Calculated properties

| Compound | Space group | System | expt. | Functional | V/N [Å³ per atom] |
|---|---|---|---|---|---|
| C14 HfAl2 | P63/mmc | - | - | r2SCAN+rVV10 | 17.0 |
| Pd7SnBi2P2 | I4/mmm | - | - | r2SCAN meta-GGA | 19.1 |
| barium indium aluminum silicide BaInAlSi | Pmn2_1 | - | - | r2SCAN meta-GGA | 27.4 |
| LiAg3Cd2Ge2Se6Te2 | P1 | - | - | HSE06 hybrid DFT | 27.5 |
| Ca3Ge(SO4)2(OH)6·3H2O | P6_3/mmc | - | volume = 9.71 Å³/atom (296 K, diffraction) | r2SCAN meta-GGA | 9.6 |
| TiSiO4 | I-4 | - | - | MACE-MPA-0 (machine-learned potential) | 19.3 |
| niobium carbide Nb7C2 | C2/m | - | - | r2SCAN meta-GGA | 15.6 |
| YbCdSn | P-62m | - | - | r2SCAN meta-GGA | 25.7 |
| Nb3Pd2Cu | P4/mmm | - | - | r2SCAN meta-GGA | 15.7 |
| C30H30CoN4O10 | P-1 | - | - | r2SCAN+rVV10 | 9.2 |
| calcium nickel palladium oxide Ca2NiPdO6 | R-3 | R-3 site ordering, fraction of unlike pairs = 0% | - | GGA-PBEsol | 11.8 |
| FePd3 | R-3m | - | - | GGA-PBEsol | 14.0 |
| strontium zirconium nitride SrZrN2 | I-42d | - | - | GGA-PBEsol | 17.3 |
| InGa3Se4 | P63mc | - | - | r2SCAN meta-GGA | 26.9 |
| Ta4Nb2C5N | Cm | - | - | HSE06 hybrid DFT | 11.3 |
| SrPd2Pt2Ag intermetallic | Imm2 | - | - | GGA-PBEsol | 18.0 |